GGA-PBEsol run on RbSnAs (space group P63mc) finished: minimum optical phonon frequency ω_min at the Γ point (imaginary modes negative) = 35.46 cm⁻¹, average κL at 300 K = 1.974 W m-1 K-1, in-plane (⊥ c) lattice thermal conductivity at 300 K = 2.184 W m-1 K-1, κL along the c axis at 300 K = 1.555 W m-1 K-1, orientation-averaged phonon thermal conductivity at 300 K for isotopically pure material = 1.992 W m-1 K-1
GGA-PBE run on beta-cristobalite-type GeO₂ (space group I-42d) (remark: doubtful) finished: hole eff. mass (directional harmonic avg.) = 5.297 mₑ
GGA-PBEsol run on LaSCl (space group P4/nmm) finished: minimum optical phonon frequency ω_min at the Γ point (imaginary modes negative) = -51.45 cm⁻¹
r²SCAN+rVV10 run on KZr₂TaS₆ (space group P-31m) finished: crystal density = 3.79 g cm⁻³, E_compound − E_competing phases = 56 meV per atom, crystal binding energy relative to isolated atoms = 5.59 eV atom⁻¹
HSE06@PBE run on beta-quartz SiO₂, biaxially strained by -0.75% in the (10-10) plane finished: calculated min. direct gap = 7.683 eV; vs measured: unstrained SiO2 (P42/mnm): optical gap = 8.75 eV (single crystal, 290 K, optical absorption threshold)
GGA-PBE run on AuInGa (space group F-43m), neutral Ga antisite on the Au site (Ga_Au), calculated in a cell of 24 atoms finished: density of electronic states g(E) within roughly 0.4 eV on either side of the Fermi level = 0.320 states/eV per atom
DFT-LDA run on HfSnSe₂Te₂ (space group Pm), freestanding sheet, 1-layer slab finished: cleaving energy = 0.24 J m⁻²
GGA-PBEsol run on D022 TaAl₃ finished: compression modulus = 139 GPa